Calculated properties

- trigonal WLiKBr6 [P-31c]: r²SCAN+U+rVV10 shifted to the HSE06 gap computed onset above band gap 0.25 eV, onset of direct absorption at 10 per μm 3.57 eV, direct absorption at 589 nm 2.7 per μm, efficiency of an ideal solar cell 0.5 μm thick by direct absorption 19.9 %
- rhombohedral Mg4TeSe3 [R3m]: r²SCAN formation energy -1.35 eV/atom
- rhombohedral ScTlF6 [R-3]: HISS computed band gap 7.49 eV
- monoclinic Tb2Na3SbTe6 [C2/m]: r²SCAN+rVV10 (remark: 4f levels left out) energy above hull 5 meV/atom, density 5.65 g/cm³, formation energy with spin-orbit coupling -1.208 eV/atom
- InSI [Pmmn]: r²SCAN+rVV10 mean electron effective mass 0.53 m_e
- tetragonal Co4TaSc3 [P4/mmm]: r²SCAN lattice constant a 3.074 Å, lattice constant c 12.59 Å, density 7.703 g/cm³, mean distance to the nearest neighbour 2.633 Å
- monoclinic Sn3Se4TeS [Cm]: r²SCAN+rVV10 density 5.689 g/cm³, mean distance to the nearest neighbour 2.679 Å, lattice constant a 6.665 Å, lattice constant b 11.54 Å, lattice constant c 6.310 Å, β of the conventional cell 90.64 °
- tetragonal Ir3Hf2Ca [P4/mmm]: r²SCAN magnetisation 0.006 T, spin polarisation at Fermi level 7 %
- tetragonal CuSrF4 [I4/mcm], neutral vacancy on the strontium sublattice, 24-atom host supercell: HLE17 net spin moment of the cell 2 μB, largest spin moment on one atom 0.447 μB
- monoclinic CoPS3 (cobalt phosphorus trisulfide) [C2/m]: LAK spin moment of Co 2.55 μB; vs expt.: ordered moment 3.36 μB (monoclinic layered, single crystal, for Co, 4 K, single-crystal neutron diffraction)
- rhombohedral GaCu2Sr [R-3m]: r²SCAN plasma frequency 5.78 eV, rms Fermi velocity 7.50 ×10⁵ m/s, resistivity times mean free path 12.6 ×10⁻¹⁶ Ω m², lowest plasma frequency 2.39 eV, highest plasma frequency 6.87 eV, resistivity times mean free path along best axis 9.21 ×10⁻¹⁶ Ω m²
- tetragonal Bi2PrO4Br [P4/mmm]: HSE (remark: 4f levels left out) computed band gap 2.10 eV
- monoclinic PaK5Se5 [C2/m]: r²SCAN+rVV10 electron mass (along b) 22 m_e
- hexagonal GaIn2AlO6 [P-6m2], fixed ScIn2GaO6 cell: GGA-PBEsol (remark: without LO-TO splitting) highest zone-center phonon frequency 636 cm-1
- rocksalt lead(II) selenide: HSE06+D3 computed least direct gap 0.57 eV; vs expt.: smallest direct gap 0.29 eV (rocksalt, 300 K)
- KTl2PaBr8 [P2/m]: r²SCAN+rVV10 energy above hull 63 meV/atom, cohesive energy 3.42 eV/atom, density 4.59 g/cm³, formation energy with spin-orbit coupling -1.368 eV/atom